Calculated properties

TiV2Mo3B4 (Amm2) by anisotropic Eliashberg theory in r2SCAN => anisotropic Migdal–Eliashberg critical temperature T$_{c}$ (r²SCAN, SOC-corrected where applicable) 0.0 K
L12 TiPd$_{3}$, -0.75% isotropic strain within the (111) plane by HSE (remark: doubtful: the average over energy may be far from the value at the Fermi level itself, and can even change the other way) => density of electronic states g(E) within roughly 0.2 eV on either side of the Fermi level 0.296 states/eV per atom
HfPt2Ga (P63/mmc) by HSE => lowest zone-centre optic mode frequency (negative when imaginary) 62.95 cm-1
Mg$_{3}$Zn$_{2}$Ga$_{2}$ (Immm, No. 71) by r²SCAN => Zn-3d N(E$_{F}$) per eV per Zn atom 0.008, Ga-4s N(E$_{F}$) per eV per Ga atom 0.053, Ga-4p N(E$_{F}$) per eV per Ga atom 0.42
AgPtScO$_{4}$ (Imma, No. 74) by r2SCAN+SOC => valence-band spin splitting 0.00 meV, valence-band spin-splitting coefficient α 0.00 eV Å, spin splitting of the conduction band 0.00 meV, linear spin-splitting coefficient of the conduction band 0.00 eV Å
RbCd4P2As (R-3m) by MACE-MPA-0 (machine-learned potential) => single-crystal elastic constant C44 14.16 GPa, polycrystalline Poisson's ratio ν (Hill average) 0.306, longitudinal wave velocity of the polycrystalline aggregate 3.353 km/s, polycrystalline transverse sound velocity 1.773 km/s, Debye temperature (elastic) 197.4 K
delafossite CuScO$_{2}$ (R-3m, No. 166) by r2SCANh => calculated E$_{g}$ (direct) 3.29 eV, crystallographic density D$_{x}$ 4.60 g/cm3, E$_{hull}$ (compound itself excluded from the hull) 0 meV/atom; vs measured: optical gap = 3.88 eV (3-layer polytype, powder, UV-vis absorption spectra)
Y$_{2}$ZnS$_{4}$ (Pnma, No. 62), vacancy on the zinc sublattice, defect formation energy minimized over growth conditions by r2SCAN with HSE06 band edges => midgap formation energy 0.74 eV